First-principles data

With DFT-r2SCAN, we obtain for Sr5Mg3 (space group P4/mmm) a 450 nm reflectance of 55 %, a 550 nm reflectance of 47 %, a 633 nm reflectance of 65 % and a 650 nm reflectance of 68 %.

Calculations on Na3Ag4F8 (space group C2/m, monoclinic) with DFT-r2SCAN yield a J_s of 0.031 T and a spin polarisation at the Fermi level of -65 %.

Calculations on Sr2PbSnO6 (space group P21/c) with DFT-r2SCAN yield a m_h* (harmonic average over directions) of 2.180 m0.

With DFT-r2SCAN, we obtain for ScZrPd (space group P4mm, tetragonal) a small-sphere absorption in water over the 400–700 nm range of 23 μm²/μm³ and a small-sphere absorption in water over the 700–1350 nm range of 4.7 μm²/μm³.

With r2SCAN with HSE06 band edges, we obtain for V_Cu in CuBSe2 (space group Pna2_1, orthorhombic) (growth conditions most conducive to defect formation) an E_form at the VBM (q = 0) of 0.33 eV and an E_form at the VBM (q = -1) of 0.40 eV.

With r2SCAN+rVV10 with HSE06 band edges, we obtain for tetragonal WSi2(001) on top of cubic GaP(110) (remark: this method failed a lab check: a barrier's change between two metals on one substrate) an electron Schottky barrier of 1.29 eV and a hole Schottky barrier of 0.926 eV.

Calculations on SrAu2 (space group Imma, orthorhombic) with DFT-r2SCAN yield a maximum phonon energy of 18 meV.

With r2SCAN+U, we obtain for LaMoO4 (space group P4/nmm, tetragonal) a G of 45 GPa and a modulus of elasticity in tension of 102 GPa.

With DFT-r2SCAN, we obtain for Rb2Si4O9 (space group P6_3/m, hexagonal) an energy above the convex hull of 6 meV atom⁻¹, an atomization energy per atom of 5.90 eV per atom and a mass per unit volume of 3.77 g/cc. Measurements on Rb2Si4O9 (amorphous) find a density of 2.862 g/cm³.

Calculations on the (110) C8H8DyNO9 surface (space group P-1, triclinic) (O termination above 3 H) with r2SCAN+rVV10 yield an outward shift δz of outer O atoms with respect to mid-slab of -0.32 Å.

With DFT-r2SCAN, we obtain for CaScCCl (space group P6_3mc, hexagonal) a theoretical smallest direct gap of 1.57 eV.

Calculations on α-GaF3 with DFT-r2SCAN yield a pressure derivative of the highest mode frequency of 0.1 cm-1/GPa, a mode Grüneisen parameter γ of the highest optical phonon of 0.01, a minimum Grüneisen coefficient of vibrational modes with wavenumbers of at least 50 cm-1 of 0.01 and a B of 38 GPa. Measurements on it find a bulk modulus of 28 GPa (powder, angle-dispersive X-ray diffraction up to 10 GPa).

Calculations on Sr2Ca4Bi3F2 (space group I4/mmm, tetragonal) with r2SCAN+rVV10 yield an interband ε_2 averaged over 800–2500 nm of 4.3.

With DFT-r2SCAN, we obtain for KAg3Cd(CN)6 (space group P312, trigonal) an energy above the convex hull of 311 meV atom⁻¹, an atomization energy per atom of 4.79 eV per atom and a mass per unit volume of 3.10 g/cc.

Calculations on Ca2NiCoSi4O12 (space group C2) (at 300 K) with r2SCAN+U yield a frequency at which the normalised accumulated lattice thermal conductivity for 100 nm crystallites reaches 50% of 118 1/cm and a frequency at which the normalised accumulated lattice thermal conductivity for 100 nm crystallites reaches 90% of 317 1/cm.

Calculations on Al_Si in Mg2SnSiP4 (space group I-4, tetragonal) (growth conditions most conducive to defect formation) with r2SCAN with HSE06 band edges (remark: further charges may be stable) yield a formation energy with the Fermi level at midgap of 0.55 eV.